Q: What does HSE06 hybrid DFT give for CrCsP2Se4S3 (C2, monoclinic)?
A: The computed direct band gap is 2.75 eV.

Task: estimate the optB88-vdW result for A15 PtV3.
Answer: near-Fermi-level density of states (DOS, window half-width ≈ 0.4 eV) 1.276 states/eV per atom

Q: What does r²SCAN+U+rVV10 give for NiMgF6 (R-3m, rhombohedral)?
A: The computed bandgap energy is 2.59 eV.

Q: What does r2SCAN meta-GGA give for a chemically disordered alloy of Zr0.938Ru0.062O2 (P2_1/c, monoclinic)?
A: The E_mix is 26.3 meV/atom, the regular-solution interaction parameter is 1.348 eV per shared site, the net spin magnetic moment per atom is 0.04 Bohr magnetons per atom, the calculated density is 5.83 g cm⁻³ and the relative volume deviation from Vegard's law is 0.5 %.

Task: estimate the r2SCAN meta-GGA result for Sr6Sn2N (Fm-3m).
Answer: shear modulus 27.2 GPa, E 63.2 GPa, Poisson's ratio σ 0.16, calculated density 4.37 g cm⁻³, bulk modulus 31.2 GPa and universal anisotropy factor A_U 0.01

Q: What does DFT (PBEsol) give for titanium at the tantalum position (TiTa) in Ni5Ta (Cmmm, orthorhombic) (1-in-6 replacement)?
A: The energy of substitution is -0.39 eV.

Task: estimate the r2SCAN meta-GGA result for the (100) surface of Ti2NbCN2 (I4mm) (6.1 Å film).
Answer: surface energy per unit area 3.05 J/m²

As measured, C20H17ClN2O4 (P1) at ambient pressure has a volume of 10.29 Å³/atom (296 K, diffraction).
Q: What does HSE06+D3 give for C20H17ClN2O4 (P1, triclinic) (external pressure of 8 GPa)?
A: The average volume per atom is 7.6 Å3/atom.

Task: estimate the r2SCAN meta-GGA result for InRh2Nb2Sb (I-42d, tetragonal).
Answer: a-axis length 6.162 Å and c-axis lattice parameter 12.35 Å

Q: What does r2SCAN meta-GGA give for Ni4Cu2Zn (C2/m)?
A: The magnetic moment is 0.20 Bohr magnetons per atom.

Q: What does r2SCAN meta-GGA give for GaPdNiLa (P-6m2, hexagonal)?
A: The spectral position of the reflectivity minimum is 670 nm and the dip reflectivity R_dip is 48 %.

Q: What does r2SCAN meta-GGA give for InLa4Ge3 (Pmm2, orthorhombic)?
A: The La 5d electron count per atom (filled states) is 2.1, the occupied La 5d band center relative to the Fermi level is -1.68 eV, the La 4f electron count per atom (filled states) is 0.1, the occupied La 4f band center relative to the Fermi level is -1.42 eV, the In 5s electron count per atom (filled states) is 1.1 and the occupied In 5s band center relative to the Fermi level is -5.38 eV.

Q: What does r2SCAN meta-GGA give for the (010) surface of orthorhombic zirconium molybdate (terminated by half a layer of O, with O, Mo, 2 O, Zr, half a layer of O and O beneath)?
A: The computed surface bandgap E_g is 2.16 eV.

Task: estimate the r²SCAN + SOC result for BaS3 (P21212) (remark: The undoped crystal's own electrons and holes change the coefficient by 10 μV/K or more up to 10¹⁸ per cm³ at 900 K, and the second set's often at heavier doping and lower temperature too. Those values hang on the gap, and on giving electrons and holes the same relaxation time. r2SCAN usually makes a gap too narrow. HSE06 gives these bands a gap of 1.98 eV).
Answer: intrinsic electrical conductivity in the a direction divided by the relaxation time at 900 K 0.0013 ×10¹⁸ per Ω m s, undoped electrical conductivity over relaxation time along the b axis at 900 K 0.011 ×10¹⁸ per Ω m s and intrinsic electrical conductivity in the c direction divided by the relaxation time at 900 K 0.0040 ×10¹⁸ per Ω m s

Task: estimate the HSE06 + SOC result for mobile electrons in triclinic rubidium niobate (remark: The electrons are so heavy that they may hop rather than move in bands, which the calculation assumes).
Answer: largest ratio of power factor to scattering time at 300 K 4.3 ×10¹⁰ W/(m K² s), largest ratio of power factor to scattering time at 600 K 7.0 ×10¹⁰ W/(m K² s) and largest ratio of power factor to scattering time at 900 K 8.5 ×10¹⁰ W/(m K² s)

Task: estimate the PET-OMat-S (machine-learned potential) result for Pd8Zr (I4/mmm, tetragonal).
Answer: polycrystalline shear modulus in the Voigt-Reuss-Hill approximation 55.10 GPa, Young's modulus (Voigt–Reuss–Hill average) 148.4 GPa, elastic modulus C11 256.8 GPa, elastic modulus C12 87.06 GPa, elastic modulus C13 141.5 GPa and elastic modulus C33 195.3 GPa

In the lab, Hf2Si (I4/mcm) shows a density of 11.49 g/cm³ (Al2Cu type).
Q: What does r2SCAN meta-GGA give for dihafnium silicide (Hf2Si) (I4/mcm, tetragonal)?
A: The calculated density is 11.51 g cm⁻³, the energy relative to competing phases is -75 meV/atom, the cohesive energy E_c is 6.59 eV atom⁻¹ and the electronic DOS g(E_F) is 0.38 per eV per atom.

Q: What does HSE06 hybrid DFT give for IrLaSb (I4_1md, tetragonal)?
A: The near-Fermi-level density of states (DOS, window half-width ≈ 0.2 eV) is 0.346 states/eV per atom.

Q: What does r²SCAN + SOC give for Ni4Pt5Zn (P4/mmm)?
A: The total spin magnetisation (μ₀M_spin) is 0.44 T.

Task: estimate the r²SCAN shifted to the HSE06 gap result for Bi2TiO5 (Cmcm).
Answer: refractive index in the long-wavelength limit 2.32, high-frequency dielectric constant 5.37, optical constant n at 589 nm 2.44, birefringence Δn at long wavelengths 0.169, birefringence Δn at 589 nm 0.234 and Abbe's number 13

Q: What does r2SCAN meta-GGA give for Cu4PbP10 (R3m)?
A: The energy above hull (E_hull) is 0.0 meV/atom, the cohesive energy E_c is 3.67 eV atom⁻¹, the calculated density is 4.60 g cm⁻³ and the energy of formation including the spin-orbit interaction is -0.174 eV atom⁻¹.

Task: estimate the r2SCAN meta-GGA result for the 151Eu Mössbauer spectrum of K3EuSi3O8(OH)2 (Pnma).
Answer: Eu IS vs. EuF3 2.3 mm/s

Q: What does HSE06 hybrid DFT give for Cs2NaCrCl6 (P-3m1)?
A: The computed bandgap energy is 4.20 eV.

Q: What does r2SCAN meta-GGA give for TaNi2YO6 (R3, rhombohedral)?
A: The B_0 is 168 GPa.